Calculations on Co17Al15 (space group P4/mmm) with r²SCAN yield a density of 6.42 g/cm³, an energy above competing phases of 15 meV/atom, a cohesive energy of 4.68 eV/atom and a states at Fermi level of 0.29 per eV per atom. Calculations on monolayer TiS3 on TiS2 with r²SCAN+rVV10 yield a unrelaxed work of separation of 0.291 J/m², a spacing of 3.275 Å, a work function of the contact of 5.924 eV and a change of vacuum level on adding the sheet of -0.337 eV. Calculations on the InAs–ZnTe heterointerface on a (110) ZnTe substrate with HSE06 + spin-orbit coupling (remark: this method failed a lab check: barrier for electrons) yield an electron barrier from the first layer into the second of 1.57 eV. Calculations on Ti2TaSe6 (space group C2/m) with r²SCAN+rVV10 yield a shear modulus of 20.1 GPa, a Young's modulus of 51.3 GPa, a Poisson ratio of 0.27, a density of 6.11 g/cm³, a hydrostatic bulk modulus of 31.9 GPa and a universal anisotropy index of 7.4. Calculations on Co5RhAl6 (space group Cmmm) with r²SCAN yield a resistivity times mean free path along worst axis of 34.2 ×10⁻¹⁶ Ω m². Calculations on Ba3CaPd (space group Pm-3m) with r²SCAN yield a plasma frequency of 2.59 eV, a rms Fermi velocity of 4.48 ×10⁵ m/s and a resistivity times mean free path of 33.4 ×10⁻¹⁶ Ω m². Calculations on Ce2RhCuGe4 (space group Amm2, #38) with GGA-PBEsol (remark: doubtful) yield a density of states within about 0.2 eV of the Fermi level of 1.805 states/eV per atom and a spin polarisation near the Fermi level of 13.37 %. With r²SCAN, we obtain for EuMg2 (space group P63/mmc) an electrons per atom (filled shells, Eu 5d) of 2.0, a band centre from the Fermi level (filled shells, Eu 5d) of -1.34 eV, an electrons per atom (filled shells, Eu 4f) of 6.9 and a band centre from the Fermi level (filled shells, Eu 4f) of -0.45 eV. Calculations on TiSnO3 (space group I4/m, #87) with TASK yield a calculated band gap of 1.95 eV. As measured, TiSnO3 (R-3) has a band gap of 1.82 eV (powder, diffuse reflectance). With r²SCAN+rVV10, we obtain for InGaSe (space group Cmcm) a volume of 24.9 Å³ per atom. Calculations on C8H4N8Tl2 (space group C2/c, #15) with r²SCAN+rVV10 yield an elastic constant (C44) of 5.3 GPa, an elastic constant (C55) of 10.7 GPa, an elastic constant (C66) of 9.3 GPa, an elastic constant (C15) of 6.2 GPa, an elastic constant (C25) of -0.4 GPa and an elastic constant (C35) of 7.7 GPa. With r²SCAN+rVV10, we obtain for Cs6GaSb3 (space group P21/m, #11) a gap slope with pressure of 224 meV/GPa, a calculated gap slope with log volume of -3.34 eV, a calculated least direct gap slope with log volume of -3.37 eV and a hydrostatic bulk modulus of 14.9 GPa. With r²SCAN, we obtain for Mg2RhIn2 (space group Ibam) an interband ε2 (3 eV) of 8.9 and an interband ε2 (5 eV) of 3.5. Calculations on SnGe3Se4 (space group P3m1, #156) with r²SCAN+rVV10 (remark: doubtful: it relaxed to a cell whose proportions differ from the given one's by over 8%) yield a lowest optical phonon at the zone centre (negative if imaginary) of 54.20 cm⁻¹. Calculations on Na2CuTiO4 (space group C2/c, #15) with r²SCAN+U yield a largest atomic moment of 0.68 μB, a magnetisation of 0.00 T and a lead of parallel spins over the best other order of -7 meV per magnetic atom. With r²SCAN, we obtain for Sr3PtGa10O20 (space group C2/m) an electrons per atom (filled shells, Pt 5d) of 7.6, a band centre from the valence band top (filled shells, Pt 5d) of -3.32 eV, an electrons per atom (filled shells, Ga 4s) of 0.5, a band centre from the valence band top (filled shells, Ga 4s) of -6.30 eV, an electrons per atom (filled shells, Ga 4p) of 0.8 and a band centre from the valence band top (filled shells, Ga 4p) of -4.06 eV.